Simulation summary

HgBr$_{2}$ (mercury(II) bromide) [C2/m] / r2SCAN+rVV10 / volume 31.6 Å³ per atom [measured: HgBr2 (Cmc21): volume = 32.73 Å³/atom (diffraction)]
ZnIn$_{2}$ [Fm$\bar{3}$m] / DFT (PBEsol) (remark: without LO-TO splitting) / top optical phonon 138 cm⁻¹
AgBr [C2/m] / HSE06 hybrid DFT / theoretical band gap 2.48 eV [measured: AgBr (NaCl structure, Fm-3m): band gap = 2.68 eV (indirect, at low temperature)]
Li$_{2}$RhAl [F$\bar{4}$3m] / PET-OMAD-S (machine-learned potential) / bulk modulus 85 GPa
VNbCP [R3m] / DFT (PBEsol) / elastic constant C13 181.6 GPa / elastic constant C33 342.3 GPa / elastic constant C44 129.9 GPa / Drude plasma energy (mean over directions) 4.240 eV / Drude plasma energy (in the basal plane) 4.621 eV / Drude plasma energy (along c) 3.351 eV
TaMoN$_{2}$ [P$\bar{6}$m2] / DFT (PBEsol) / density 12.31 g/cm³ / mean distance to the nearest neighbour 2.191 Å / lattice constant a 2.891 Å / lattice constant c 5.684 Å / mean distance from the Ta site to its 6 nearest neighbours 2.194 Å
HfTiNBr$_{2}$ [P3m1] / r2SCAN meta-GGA / net moment 0.00 μB per atom
ScMn$_{2}$ Laves phase, no spin / r2SCAN meta-GGA / density 6.29 g/cm³ / cohesive energy 3.30 eV/atom / states at Fermi level 1.062 per eV per atom
ordered Cs$_{0.2}$Rb$_{0.4}$K$_{0.4}$Br [Immm] / r2SCAN+rVV10 / net moment 0.00 μB per atom
chalcopyrite CdSnSb$_{2}$, -0.75% biaxial strain in the (001) plane / mBJ (remark: doubtful: the gap is so narrow that the bands may be crossed or inverted) / theoretical band gap 0.14 eV
hcp zinc metal [P6$_{3}$/mmc] / DFT (PBE) (remark: doubtful) / mean Fermi velocity 13.88 10⁵ m/s
MoFeO5 [P-1] / r2SCAN+U / volume 13.3 Å³ per atom
AlB2-type hafnium diboride / r2SCAN meta-GGA / volume 9.9 Å³ per atom [measured: volume = 9.90 Å³/atom (diffraction)]
ScCuB4 [Cmmm] / DFT (PBE) / energy of formation -0.37 eV per atom
Ho$_{3}$Pt$_{3}$In$_{3}$H [P$\bar{6}$] / r2SCAN meta-GGA / density 12.20 g/cm³ / states at Fermi level 0.641 per eV per atom
CaIn$_{2}$Te$_{4}$ [P4/nbm], temperature: 300 / Boltzmann equation in PET-MAD, on a structure that the potential relaxed and DFT didn't / mean lattice thermal conductivity at 300 K by the Boltzmann equation in a learned potential 0.67 W/(m K) / lattice thermal conductivity in its best direction at 300 K by the Boltzmann equation in a learned potential 1.09 W/(m K) / lattice thermal conductivity in its worst direction at 300 K by the Boltzmann equation in a learned potential 0.47 W/(m K) / ratio of the best direction's lattice thermal conductivity to the worst's at 300 K by the Boltzmann equation in a learned potential 2.35 / mean lattice thermal conductivity with one isotope of each element at 300 K by the Boltzmann equation in a learned potential 0.68 W/(m K) / mean width of the phonons, as a share of their frequency, at 300 K by the Boltzmann equation in a learned potential 6.1 %
hexagonal Y2O2S [P-3m1] / DFT (PBEsol) / volume 16.0 Å³ per atom
WOsAl [P4/nmm] / r2SCAN meta-GGA / density 15.16 g/cm³ / energy above competing phases 173 meV/atom / cohesive energy 6.73 eV/atom / states at Fermi level 0.39 per eV per atom
Na5CoO2(CO3) [Pmm2] / r2SCAN meta-GGA / largest atomic moment 1.68 μB / magnetisation 0.00 T / lead of parallel spins over the best other order -8 meV per magnetic atom
CaHg$_{2}$ [P6/mmm] / DFT (PBEsol) / bulk modulus 46 GPa
tetragonal germanium oxide, -2.4% biaxial strain in the (001) plane / rigid-ion Morse (force field) / lowest optical phonon at the zone centre (negative if imaginary) 215.8 cm⁻¹
melilite-type Ba$_{2}$CuGe$_{2}$O$_{7}$ / r2SCAN meta-GGA (remark: the magnetic order is undecided) / net moment 0.00 μB per atom
CsAu (caesium auride) [Pm$\bar{3}$m], +0.5% biaxial strain in the (001) plane / DFT (PBEsol) / density 7.641 g/cm³ / mean distance to the nearest neighbour 3.598 Å / shortest distance from Cs to its first shell of neighbours 3.598 Å / longest distance from Cs to its first shell of neighbours 3.598 Å / strain normal to the (001) plane -0.532 % [measured: unstrained CsAu (CsCl type, Pm-3m): density = 7.065 g/cm³]
T′-lanthanum copper oxide [I4/mmm] / DFT (PBE) / density 6.58 g/cm³ / energy above competing phases -5 meV/atom / cohesive energy 6.11 eV/atom / states at Fermi level 0.11 per eV per atom [measured: La2CuO4 (Cmce): density = 7.03 g/cm³ (single crystal, annealed in N2)]
BiSbSTe$_{2}$, 2D slab, two layers, parallel, Te over Sb / PET-OMAD-S+D3(BJ) (machine-learned potential) / binding energy of the two layers 0.629 J/m²
K$_{2}$MgPuO$_{6}$ [Fm$\bar{3}$m] / r2SCAN meta-GGA / density 5.42 g/cm³ / cohesive energy 4.61 eV/atom / states at Fermi level 0.652 per eV per atom
UNi10Si2 [P4/nmm] / r2SCAN meta-GGA / energy of formation -0.37 eV per atom
NiRhAl [P3m1] / r2SCAN meta-GGA (remark: without LO-TO splitting) / top optical phonon 392 cm⁻¹
Ba$_{4}$SbAsO [I4mm], element: Ba / PBEsol, harmonic / frequency of the lowest optical phonon at the zone's centre by PBEsol (negative if imaginary) 39 cm⁻¹ / highest phonon at Γ without the LO shift by PBEsol 266 cm⁻¹ / lowest phonon among the waves that double the cell (negative if imaginary) by PBEsol 19 cm⁻¹ / most imaginary phonon (negative, or 0 if there is none) by PBEsol 0 cm⁻¹ / top of the phonon spectrum by PBEsol 357 cm⁻¹ / mean phonon frequency by PBEsol 108 cm⁻¹
TiGa [Pm-3m] / rev-vdW-DF2 / volume 15.6 Å³ per atom
AuCl [Cmme] / r2SCAN+rVV10 / density 7.91 g/cm³ / energy above competing phases 23 meV/atom / cohesive energy 2.86 eV/atom [measured: AuCl (I41/amd): cohesive energy = 526 kJ/mol (heats of formation); AuCl (tetragonal, I41/amd): density = 7.81 g/cm³]
H$_{2}$S$_{3}$O$_{4}$Cl$_{8}$ [C2] / r2SCAN+D4 / energy of formation -0.64 eV per atom